Calculated properties

Calculations on α-Ta3Ge with DFT-r2SCAN yield a vibrational entropy (50 K) of 15.6 J/(mol K), a vibrational entropy (100 K) of 50.8 J/(mol K), a vibrational entropy (200 K) of 106.4 J/(mol K), a vibrational entropy (298 K) of 143.2 J/(mol K), a vibrational entropy (600 K) of 211.2 J/(mol K) and a vibrational entropy (1000 K) of 261.6 J/(mol K). With DFT-r2SCAN, we obtain for CaEu2UO6 (P2_1/c) an energy above hull of 6 meV/atom, a cohesive energy of 6.35 eV/atom, a states at Fermi level of 1.10 per eV per atom, an unenhanced Sommerfeld coefficient of 25.9 mJ/(mol K²), a density of 7.56 g/cm³ and a formation energy with spin-orbit coupling of -3.476 eV/atom. In experiments on Sc3SnB (Pm-3m), the volume is 19.10 Å³/atom (diffraction). With DFT-r2SCAN, we obtain for Sc3SnB (Pm-3m) a volume at 300 K of 20.28 Å³/atom, a density at 300 K of 4.33 g/cm³, a static bulk modulus of 88 GPa, a bulk modulus at 0 K of 86 GPa, a bulk modulus at 300 K of 85 GPa and a heat capacity at constant pressure at 300 K of 110.5 J/(mol K). Calculations on Y3Rh2Ga9 (Immm) with DFT-r2SCAN yield an energy above hull of 28 meV/atom, a cohesive energy of 4.23 eV/atom, a states at Fermi level of 0.31 per eV per atom, an unenhanced Sommerfeld coefficient of 10.4 mJ/(mol K²) and a density of 7.41 g/cm³.